DFT-r2SCAN predicts that Pb4Zr9N6 (P-3m1, no. 164) has an atomic volume of 17 A^3/atom.
vdW-DF3-opt1 predicts that CaCuAs (P63/mmc) has an atomic volume of 19 A^3/atom.
DFT-PBEsol gives Ca2Ti2SnO8 (C2/m, no. 12) an atomic volume of 13 A^3/atom.
DFT-r2SCAN predicts that Sc6C2NS2 (C2/m, no. 12) has an atomic volume of 16 A^3/atom.
DFT-HSE06 gives Sr2AuSn (Amm2) an atomic volume of 33 A^3/atom.
DFT-PBEsol predicts that La2AuZnSi2 (P-6m2, no. 187) has an atomic volume of 22 A^3/atom.
optB88-vdW gives L12 MnNi3 (biaxially strained by -0.8% in the (001) plane) an atomic volume of 11 A^3/atom. As measured, unstrained MnNi3 (Pm-3m) has a volume of 11.60 Å³/atom (diffraction).
r2SCAN+U+rVV10 gives Cu2HgO4 (I4_1/a, no. 88) an atomic volume of 11 A^3/atom.
r2SCAN+rVV10 gives CTeO5 (C2/m, no. 12) an atomic volume of 13 A^3/atom.
TM predicts that perovskite RbUO3 has an atomic volume of 16 A^3/atom. As measured, it has a volume of 16.15 Å³/atom (diffraction).
DFT-r2SCAN predicts that TiMn2Co5 (I4/mmm, no. 139) has an atomic volume of 12 A^3/atom.
DFT-r2SCAN gives ReCoCu2AuGe (Cm, no. 8) an atomic volume of 14 A^3/atom.
r2SCANh gives GeSb4Se4 (P-3m1, no. 164) an atomic volume of 29 A^3/atom.
r2SCAN+U gives Na3NiPd3O8 (C2/m) an atomic volume of 12 A^3/atom.
DFT-r2SCAN gives TmAgSe2 (P2_12_12_1, no. 19) an atomic volume of 24 A^3/atom.
DFT-PBEsol gives SnSiP2 (I-42d) an atomic volume of 21 A^3/atom.
DFT-r2SCAN predicts that MgPtSn (P6_3mc, no. 186) has an atomic volume of 20 A^3/atom.
DFT-r2SCAN predicts that Rb5ErMo4O16 (P2/c, no. 13) has an atomic volume of 18 A^3/atom.
r2SCAN+rVV10 gives Zr5Se6Te4 (P-3m1) an atomic volume of 28 A^3/atom.
r2SCAN+rVV10 gives NiGa2 (I4/mmm, no. 139) an atomic volume of 15 A^3/atom.
r2SCAN+U+rVV10 gives Rb2VCl5F (I4mm) an atomic volume of 26 A^3/atom.
r2SCAN+rVV10 predicts that NaBaBSe3 (C2/m) has an atomic volume of 26 A^3/atom.
DFT-PBEsol gives post-perovskite CaPtO3 an atomic volume of 11 A^3/atom. As measured, it has a volume of 11.40 Å³/atom (diffraction).
r2SCAN+rVV10 gives C18H10Br2Cl4N2 (P2_1/c, no. 14) an atomic volume of 13 A^3/atom.